Within PBEsol, CaCu2SiS2Se2 (Fmm2, no. 42) (remark: doubtful: it relaxed to a cell whose proportions differ from the given one's by over 8%) is found to have a lowest optical phonon at the zone centre (negative if imaginary) of 53.29 cm⁻¹, a mean electronic relative permittivity of 7.636, a mean linear thermal expansion coefficient at 300 K of 10.75 10⁻⁶/K, a mean Grüneisen parameter at 300 K of 1.089, a heat capacity at constant pressure at 300 K of 182.96 J/(mol K) and an entropy at 298.15 K of 265.44 J/(mol K).
B3As2Sb (P3m1, no. 156) was studied in PET-OMAD-S (machine-learned potential), where its lowest optical phonon at the zone centre (negative if imaginary) equals 87.25 cm⁻¹, its mean linear thermal expansion coefficient at 300 K equals 4.082 10⁻⁶/K, its thermal expansion coefficient across the c axis at 300 K equals 3.789 10⁻⁶/K, its thermal expansion coefficient along the c axis at 300 K equals 4.668 10⁻⁶/K, its mean Grüneisen parameter at 300 K equals 0.737 and its heat capacity at constant pressure at 300 K equals 108.18 J/(mol K).
Ti6InBi (Pm-3, no. 200) was studied in PBEsol, where its lowest optical phonon at the zone centre (negative if imaginary) equals 78.12 cm⁻¹, its mean linear thermal expansion coefficient at 300 K equals 10.36 10⁻⁶/K, its mean Grüneisen parameter at 300 K equals 1.588, its heat capacity at constant pressure at 300 K equals 199.68 J/(mol K) and its entropy at 298.15 K equals 270.64 J/(mol K).
Within PET-OMAD-S (machine-learned potential), InGaS2 (I4/mcm, no. 140) is found to have a lowest optical phonon at the zone centre (negative if imaginary) of 30.73 cm⁻¹, a mean linear thermal expansion coefficient at 300 K of 14.87 10⁻⁶/K, a thermal expansion coefficient across the c axis at 300 K of 19.91 10⁻⁶/K, a thermal expansion coefficient along the c axis at 300 K of 4.802 10⁻⁶/K, a mean Grüneisen parameter at 300 K of 0.945 and a heat capacity at constant pressure at 300 K of 93.20 J/(mol K).
Within PET-OMAD-S (machine-learned potential), SrCuP (P-6m2) is found to have a lowest optical phonon at the zone centre (negative if imaginary) of 131.4 cm⁻¹, a mean linear thermal expansion coefficient at 300 K of 9.935 10⁻⁶/K, a thermal expansion coefficient across the c axis at 300 K of 14.89 10⁻⁶/K, a thermal expansion coefficient along the c axis at 300 K of 0.023 10⁻⁶/K, a mean Grüneisen parameter at 300 K of 1.030 and a heat capacity at constant pressure at 300 K of 70.86 J/(mol K).
AlBNP (Pmc21, no. 26) was studied in PBEsol, where its lowest optical phonon at the zone centre (negative if imaginary) equals 160.1 cm⁻¹, its mean linear thermal expansion coefficient at 300 K equals 3.799 10⁻⁶/K, its mean Grüneisen parameter at 300 K equals 0.819, its heat capacity at constant pressure at 300 K equals 65.20 J/(mol K) and its entropy at 298.15 K equals 49.64 J/(mol K).
Ni2GaAl (Fm-3m) was studied in r2SCAN, where its lowest optical phonon at the zone centre (negative if imaginary) equals 165.8 cm⁻¹, its mean linear thermal expansion coefficient at 300 K equals 12.95 10⁻⁶/K, its mean Grüneisen parameter at 300 K equals 2.111, its heat capacity at constant pressure at 300 K equals 94.96 J/(mol K) and its entropy at 298.15 K equals 117.24 J/(mol K).
Mg4Al (Immm, no. 71) was studied in r2SCAN, where its lowest optical phonon at the zone centre (negative if imaginary) equals 98.54 cm⁻¹, its mean linear thermal expansion coefficient at 300 K equals 20.97 10⁻⁶/K, its mean Grüneisen parameter at 300 K equals 1.573, its heat capacity at constant pressure at 300 K equals 120.90 J/(mol K) and its entropy at 298.15 K equals 149.70 J/(mol K).
SrAl2Sb2 (R-3m) was studied in PBEsol, where its lowest optical phonon at the zone centre (negative if imaginary) equals 64.68 cm⁻¹, its mean linear thermal expansion coefficient at 300 K equals 9.366 10⁻⁶/K, its mean Grüneisen parameter at 300 K equals 0.981, its heat capacity at constant pressure at 300 K equals 118.20 J/(mol K) and its entropy at 298.15 K equals 184.20 J/(mol K).
Within PBEsol, HfRuCoAl (F-43m) is found to have a lowest optical phonon at the zone centre (negative if imaginary) of 197.2 cm⁻¹, a mean linear thermal expansion coefficient at 300 K of 7.233 10⁻⁶/K, a mean Grüneisen parameter at 300 K of 1.643, a heat capacity at constant pressure at 300 K of 92.60 J/(mol K) and an entropy at 298.15 K of 110.64 J/(mol K).
Within r2SCAN, B2PBi (R3m, no. 160) is found to have a lowest optical phonon at the zone centre (negative if imaginary) of 131.7 cm⁻¹, a mean linear thermal expansion coefficient at 300 K of 5.433 10⁻⁶/K, a thermal expansion coefficient across the c axis at 300 K of 5.834 10⁻⁶/K, a thermal expansion coefficient along the c axis at 300 K of 4.633 10⁻⁶/K, a mean Grüneisen parameter at 300 K of 0.977 and a heat capacity at constant pressure at 300 K of 72.08 J/(mol K).
MgSi2 (R-3m) was studied in r2SCAN, where its lowest optical phonon at the zone centre (negative if imaginary) equals 170.6 cm⁻¹, its mean linear thermal expansion coefficient at 300 K equals 13.56 10⁻⁶/K, its thermal expansion coefficient across the c axis at 300 K equals 7.442 10⁻⁶/K, its thermal expansion coefficient along the c axis at 300 K equals 25.79 10⁻⁶/K, its mean Grüneisen parameter at 300 K equals 1.485 and its heat capacity at constant pressure at 300 K equals 67.02 J/(mol K).
Within r2SCAN, alpha-quartz silicon dioxide (SiO2) (P3221, no. 154) (external pressure of 4.5 GPa) is found to have a lowest optical phonon at the zone centre (negative if imaginary) of 146.8 cm⁻¹, a mean linear thermal expansion coefficient at 300 K of 6.627 10⁻⁶/K, a thermal expansion coefficient across the c axis at 300 K of 7.962 10⁻⁶/K, a thermal expansion coefficient along the c axis at 300 K of 3.959 10⁻⁶/K, a mean Grüneisen parameter at 300 K of 0.583 and a heat capacity at constant pressure at 300 K of 43.38 J/(mol K). As measured, SiO2 (P3121) at ambient pressure has a linear thermal expansion coefficient of 6.8 10⁻⁶/K (along c, 293 K). As measured, SiO2 (quartz, P3121) at ambient pressure has a linear thermal expansion coefficient of 14 10⁻⁶/K (quartz sand), a linear thermal expansion coefficient of 14.4 10⁻⁶/K (single crystal, in the basal plane, 273 to 373 K) and a heat capacity of 44.4 J/(mol K) (300 K, constant stress). As measured, SiO2 (α-quartz, P3121) at ambient pressure has a Grüneisen parameter of 0.67 (293 K).
Within PBEsol, palladinite (palladium monoxide) (PdO) is found to have a lowest optical phonon at the zone centre (negative if imaginary) of 155.4 cm⁻¹, a mean linear thermal expansion coefficient at 300 K of 5.264 10⁻⁶/K, a thermal expansion coefficient across the c axis at 300 K of 4.870 10⁻⁶/K, a thermal expansion coefficient along the c axis at 300 K of 6.054 10⁻⁶/K, a mean Grüneisen parameter at 300 K of 1.060 and a heat capacity at constant pressure at 300 K of 38.56 J/(mol K). As measured, it has a linear thermal expansion coefficient of 6.7 10⁻⁶/K (tetragonal, along a, 293 to 1023 K), a linear thermal expansion coefficient of 7.7 10⁻⁶/K (tetragonal, along c, 293 to 1023 K) and a heat capacity of 31.4 J/(mol K) (298 K).
Within PET-OMAD-S (machine-learned potential), GeSi7 (Amm2, no. 38) is found to have a lowest optical phonon at the zone centre (negative if imaginary) of 80.54 cm⁻¹, a mean linear thermal expansion coefficient at 300 K of 2.250 10⁻⁶/K, a mean Grüneisen parameter at 300 K of 0.344, a heat capacity at constant pressure at 300 K of 163.92 J/(mol K) and an entropy at 298.15 K of 173.52 J/(mol K).
Ga4PAs2Sb (Pmm2, no. 25) was studied in PET-OMAD-S (machine-learned potential), where its lowest optical phonon at the zone centre (negative if imaginary) equals 56.44 cm⁻¹, its mean linear thermal expansion coefficient at 300 K equals 6.002 10⁻⁶/K, its mean Grüneisen parameter at 300 K equals 0.680, its heat capacity at constant pressure at 300 K equals 185.92 J/(mol K) and its entropy at 298.15 K equals 267.76 J/(mol K).
MgAu2Al (P4/mmm, no. 123) was studied in PBEsol, where its lowest optical phonon at the zone centre (negative if imaginary) equals 43.58 cm⁻¹, its mean linear thermal expansion coefficient at 300 K equals 19.84 10⁻⁶/K, its mean Grüneisen parameter at 300 K equals 2.875, its heat capacity at constant pressure at 300 K equals 100.12 J/(mol K) and its entropy at 298.15 K equals 165.92 J/(mol K).
Within PET-OMAD-S (machine-learned potential), hR24-tungsten triboride (WB3) is found to have a lowest optical phonon at the zone centre (negative if imaginary) of 159.2 cm⁻¹, a mean linear thermal expansion coefficient at 300 K of 5.277 10⁻⁶/K, a mean Grüneisen parameter at 300 K of 1.543, a heat capacity at constant pressure at 300 K of 60.44 J/(mol K) and an entropy at 298.15 K of 50.28 J/(mol K).
Within PBEsol, Hf3NbCN3 (Pm-3m, no. 221) is found to have a lowest optical phonon at the zone centre (negative if imaginary) of 146.4 cm⁻¹, a mean linear thermal expansion coefficient at 300 K of 6.737 10⁻⁶/K, a mean Grüneisen parameter at 300 K of 2.048, a heat capacity at constant pressure at 300 K of 158.96 J/(mol K) and an entropy at 298.15 K of 177.60 J/(mol K).
Sc2AlN3 (Pmmn, no. 59) was studied in PET-OMAD-S (machine-learned potential), where its lowest optical phonon at the zone centre (negative if imaginary) equals 92.30 cm⁻¹, its mean linear thermal expansion coefficient at 300 K equals 9.041 10⁻⁶/K, its mean Grüneisen parameter at 300 K equals 1.959, its heat capacity at constant pressure at 300 K equals 112.26 J/(mol K) and its entropy at 298.15 K equals 90.18 J/(mol K).
hexagonal potassium bismuthide (K3Bi) (P63/mmc, no. 194) was studied in PBEsol, where its lowest optical phonon at the zone centre (negative if imaginary) equals 27.02 cm⁻¹, its mean linear thermal expansion coefficient at 300 K equals 30.41 10⁻⁶/K, its thermal expansion coefficient across the c axis at 300 K equals 32.40 10⁻⁶/K, its thermal expansion coefficient along the c axis at 300 K equals 26.44 10⁻⁶/K, its mean Grüneisen parameter at 300 K equals 1.153 and its heat capacity at constant pressure at 300 K equals 101.56 J/(mol K).
NbW3 (Fm-3m, no. 225) was studied in PBEsol, where its lowest optical phonon at the zone centre (negative if imaginary) equals 172.3 cm⁻¹, its mean linear thermal expansion coefficient at 300 K equals 4.500 10⁻⁶/K, its mean Grüneisen parameter at 300 K equals 1.594, its heat capacity at constant pressure at 300 K equals 95.48 J/(mol K) and its entropy at 298.15 K equals 125.24 J/(mol K).
CrB-type zirconium monosilicide (ZrSi) was studied in r2SCAN, where its lowest optical phonon at the zone centre (negative if imaginary) equals 159.9 cm⁻¹, its mean linear thermal expansion coefficient at 300 K equals 7.395 10⁻⁶/K, its mean Grüneisen parameter at 300 K equals 1.587, its heat capacity at constant pressure at 300 K equals 44.54 J/(mol K) and its entropy at 298.15 K equals 47.64 J/(mol K). In the lab, ZrSi (phase not stated) shows a linear thermal expansion coefficient of 8.3 10⁻⁶/K.
Within PET-OMAD-S (machine-learned potential), Sc4AlN5 (Immm) is found to have a lowest optical phonon at the zone centre (negative if imaginary) of 103.5 cm⁻¹, a mean linear thermal expansion coefficient at 300 K of 11.01 10⁻⁶/K, a mean Grüneisen parameter at 300 K of 2.358, a heat capacity at constant pressure at 300 K of 191.0 J/(mol K) and an entropy at 298.15 K of 154.8 J/(mol K).
Within PBEsol, MoGe (P4/nmm, no. 129) is found to have a lowest optical phonon at the zone centre (negative if imaginary) of 164.8 cm⁻¹, a mean linear thermal expansion coefficient at 300 K of 7.895 10⁻⁶/K, a mean Grüneisen parameter at 300 K of 1.831, a heat capacity at constant pressure at 300 K of 47.44 J/(mol K) and an entropy at 298.15 K of 57.92 J/(mol K).
Within PET-OMAD-S (machine-learned potential), Sc3In2YN6 (P2/m, no. 10) is found to have a lowest optical phonon at the zone centre (negative if imaginary) of 123.2 cm⁻¹, a mean linear thermal expansion coefficient at 300 K of 10.09 10⁻⁶/K, a mean Grüneisen parameter at 300 K of 2.020, a heat capacity at constant pressure at 300 K of 246.7 J/(mol K) and an entropy at 298.15 K of 245.0 J/(mol K).
Within PBEsol, chromium disilicide (CrSi2) (P6422, no. 181) is found to have a lowest optical phonon at the zone centre (negative if imaginary) of 205.2 cm⁻¹, a mean linear thermal expansion coefficient at 300 K of 7.546 10⁻⁶/K, a thermal expansion coefficient across the c axis at 300 K of 8.153 10⁻⁶/K, a thermal expansion coefficient along the c axis at 300 K of 6.331 10⁻⁶/K, a mean Grüneisen parameter at 300 K of 1.646 and a heat capacity at constant pressure at 300 K of 61.38 J/(mol K). Experimentally, it has a linear thermal expansion coefficient of 13 10⁻⁶/K (hexagonal), a linear thermal expansion coefficient of 9.2 10⁻⁶/K (in the basal plane, 293 to 873 K), a linear thermal expansion coefficient of 7.51 10⁻⁶/K (along c, 295 to 800 K, powder X-ray diffraction), a Grüneisen parameter of 2 (295 K, approximate) and a heat capacity of 63.58 J/(mol K) (298.15 K).
Al5P3As2 (Imm2, no. 44) was studied in r2SCAN, where its lowest optical phonon at the zone centre (negative if imaginary) equals 86.62 cm⁻¹, its mean linear thermal expansion coefficient at 300 K equals 3.427 10⁻⁶/K, its mean Grüneisen parameter at 300 K equals 0.535, its heat capacity at constant pressure at 300 K equals 210.8 J/(mol K) and its entropy at 298.15 K equals 229.7 J/(mol K).
Within PBEsol, indium(III) phosphide (InP) (P42/mnm, no. 136) is found to have a lowest optical phonon at the zone centre (negative if imaginary) of 18.15 cm⁻¹, a mean linear thermal expansion coefficient at 300 K of 3.857 10⁻⁶/K, a mean Grüneisen parameter at 300 K of 0.497, a heat capacity at constant pressure at 300 K of 45.46 J/(mol K) and an entropy at 298.15 K of 65.88 J/(mol K). Experiment gives InP (F-43m) a linear thermal expansion coefficient of 4.56 10⁻⁶/K, a Grüneisen parameter of 0.6 (high-temperature value, thermal expansion) and a standard entropy of 14.28 cal/(mol K) (298 K). Experiment gives InP (zincblende, F-43m) a heat capacity of 44.6 J/(mol K) (300 K).
BaAs (P-6m2, no. 187) was studied in r2SCAN, where its lowest optical phonon at the zone centre (negative if imaginary) equals 81.08 cm⁻¹, its mean linear thermal expansion coefficient at 300 K equals 12.39 10⁻⁶/K, its thermal expansion coefficient across the c axis at 300 K equals 11.15 10⁻⁶/K, its thermal expansion coefficient along the c axis at 300 K equals 14.86 10⁻⁶/K, its mean Grüneisen parameter at 300 K equals 1.093 and its heat capacity at constant pressure at 300 K equals 49.32 J/(mol K).
TiIrSi (Pnma, no. 62) was studied in PET-OMAD-S (machine-learned potential), where its lowest optical phonon at the zone centre (negative if imaginary) equals 90.63 cm⁻¹, its mean linear thermal expansion coefficient at 300 K equals 8.257 10⁻⁶/K, its mean Grüneisen parameter at 300 K equals 1.963, its heat capacity at constant pressure at 300 K equals 67.17 J/(mol K) and its entropy at 298.15 K equals 80.94 J/(mol K).
Sc2GaN3 (P-3m1, no. 164) was studied in PBEsol, where its lowest optical phonon at the zone centre (negative if imaginary) equals 115.8 cm⁻¹, its mean linear thermal expansion coefficient at 300 K equals 9.181 10⁻⁶/K, its thermal expansion coefficient across the c axis at 300 K equals 8.758 10⁻⁶/K, its thermal expansion coefficient along the c axis at 300 K equals 10.03 10⁻⁶/K, its mean Grüneisen parameter at 300 K equals 1.976 and its heat capacity at constant pressure at 300 K equals 117.48 J/(mol K).